Computed values

crystal & space group & system & theory & remark & result & measured \\
\hline
orthorhombic La$_{3}$Te & Pnma & - & r2SCAN+rVV10 & - & minimum lanthanum–tellurium bond distance d$_{min}$ 3.27 Å & - \\
RbNaZnTe2 & C2/c & - & r2SCAN+rVV10 & - & electron effective mass m$_{n}$* (density of states) 0.22 mₑ; conduction band effective density of states N$_{c}$ at room temperature 2.5e+18 per cm³; splitting between the lowest and second-lowest conduction bands 0.43 eV; valence-band hole effective mass 1.4 mₑ; valence band DOS mass 1.9 mₑ; effective DOS N$_{v}$ (T = 300 K) 6.7e+19 per cm³ & - \\
tetragonal WSi$_{2}$(101) on a cubic AlSb(110) substrate & - & - & r2SCAN+rVV10 & this method failed a lab check: work of separation & interfacial work of separation 1.45 J m-2 & - \\
monoclinic SrLaTcN$_{4}$ & P2$_{1}$/m & - & r²SCAN & - & minimum technetium–nitrogen bond distance d$_{min}$ 1.79 Å; minimum lanthanum–nitrogen bond distance d$_{min}$ 2.48 Å; minimum strontium–nitrogen bond distance d$_{min}$ 2.68 Å & - \\
Gd2O3 & Ia-3 & - & HSE & - & calculated band gap 5.15 eV & band gap 5.4 eV (at an unstated temperature) \\
tetragonal Sr$_{3}$SnCl$_{8}$ & I4/mmm & - & r2SCAN+rVV10 & - & hole eff. mass (ab plane) 1.1 mₑ; m$_{h}$* (∥ c) 17 mₑ & - \\
tetragonal PtAl & P4/nmm & - & OFR2 & - & E$_{form}$ -0.95 eV atom⁻¹ & PtAl (P213): formation enthalpy -47.95 kcal/mol (298 K) \\
hexagonal Zr$_{2}$N$_{2}$Se & P6$_{3}$/mmc & biaxially strained by -0.5% in the (0001) plane & PET-OMAD-S+D3(BJ) (machine-learned potential) & - & lowest q = 0 optical phonon frequency ν$_{opt}$ (minus sign if imaginary) 80.51 cm^-1 & - \\